Experiment gives NdP (NaCl type (B1), Fm-3m, 8 atoms per cell) a conventional cell volume of 198.2 Å³.
Experiments find that C6H3Br2 (C2/c, 88 atoms per cell, 110 K, diffraction) has a conventional cell volume of 1271 Å³.
Experiments find that Sc3InN (Pm-3m, 5 atoms per cell, diffraction) has a conventional cell volume of 88.01 Å³.
Experiment gives CeAsRh (Pnma, 12 atoms per cell, diffraction) a conventional cell volume of 239.1 Å³.
Experiments find that SmBi2ClO4 (P4/mmm, 8 atoms per cell, diffraction) has a conventional cell volume of 135.2 Å³.
Experiment gives ErVO4 (zircon, I41/amd, Z = 4) a conventional cell volume of 318.1 Å³.
Experiments find that Th3Ge2 (tetragonal, P4/mbm, 10 atoms per cell) has a conventional cell volume of 264.9 Å³.
Experiments find that NiAs (NiAs type, P63/mmc, 4 atoms per cell) has a conventional cell volume of 56.66 Å³.
Experiment gives LiB3O5 (Pna21, Z = 4, 298 K, diffraction) a conventional cell volume of 326.3 Å³.
Experiment gives MgO (Fm-3m, Z = 4, diffraction) a conventional cell volume of 74.69 Å³.
Experiment gives Cr3Os (Cr3Si type, Pm-3n, 8 atoms per cell) a conventional cell volume of 102.3 Å³.
Experiments find that H2C2N (Pna21, Z = 8, 260 K, diffraction) has a conventional cell volume of 421.6 Å³.
Experiments find that CrSe (NiAs type, P63/mmc, 4 atoms per cell, 298 K) has a conventional cell volume of 71.88 Å³.
Experiment gives NaPF6 (Fm-3m, Z = 4, diffraction) a conventional cell volume of 441.4 Å³.
Experiment gives CaSiF6 (R-3, hexagonal axes, 24 atoms per cell, laboratory powder X-ray diffraction) a conventional cell volume of 336.7 Å³.
Experiment gives NbF4 (tetragonal, I4/mmm, Z = 2) a conventional cell volume of 136 Å³.